Computed values

HSE06 gives F on O's site in ZnSc2O4 (Fd-3m) a (+/0) thermodynamic transition level above the valence band edge of 4.85 eV and a (+/0) thermodynamic transition level below the conduction band edge of 0.03 eV.

r2SCAN+rVV10 predicts that the zinc(0001)/lutetium niobate (010) interface (remark: this method failed a lab check: work of separation) has an interface separation energy of 0.39 J m⁻².

r2SCAN+rVV10 predicts that a-Si0.54Al0.46O0.867N0.602 (remark: a learned potential made the glass) has a material density of 2.92 g/cm^3.

r2SCAN+rVV10 gives Co(0001) on Sn-ended SrSnO3(010) (orthorhombic perovskite structure) (remark: this method failed a lab check: a work of adhesion's change between two substrates) a work of interfacial separation per unit area of 1.95 J m⁻², an interfacial work of adhesion (bounded above by 2γ of the metal) of 1.95 J m⁻² and a Young's contact angle of 104 deg.

r2SCAN gives rhombohedral LaIr12B6 (R-3m, #166) an elastic stiffness constant C11 of 372 GPa, an elastic stiffness constant C12 of 287 GPa, an elastic stiffness constant C13 of 204 GPa, an elastic stiffness constant C33 of 471 GPa, an elastic stiffness constant C44 of 122 GPa and an elastic stiffness constant C14 of -14.8 GPa.

r2SCAN gives monoclinic mercuric oxide (HgO) (C2/c, #15) a computed largest eigenvalue gap in the neighborhood of the Fermi level of 1.597 eV and a computed HOMO-LUMO energy gap ΔE_HL of 1.597 eV. In the lab, HgO (Pnma) shows a band gap of 1.9 eV (powder).

r2SCAN predicts that orthorhombic CaRhO3 (Cmcm, #63) has a (ρλ)_max (worst transport axis) of 279 ×10⁻¹⁶ Ω m² and a spin polarisation of the current of -100 %.

HSE06 predicts that L11 silver antimony telluride has a computed E_g of 0.0 eV. When AgSbTe2 (alloy, Fm-3m) is measured, the band gap is 0.38 eV (infrared diffuse reflectance edge).

HSE06 predicts that YNiAs (P-6m2) has a computed E_g of 0.0 eV.

r2SCAN+rVV10 predicts that monoclinic C14H12N2O4S (P21, #4) has an energy separation between the two highest valence bands of 0.00 eV.

evGW0@r2SCAN predicts that orthorhombic AgGaSTe (I212121, #24) (on the lattice of AgInSTe) has a computed E_g of 1.2 eV.

HSE06+D3 gives rhombohedral indium monoselenide (+1.12% shear strain between [1-100] and [11-20]) a computed E_g of 1.2 eV. Measurements on unstrained InSe (layered bulk crystal, polytype not specified, R3m) find a band gap of 1.35 eV (optical transmission).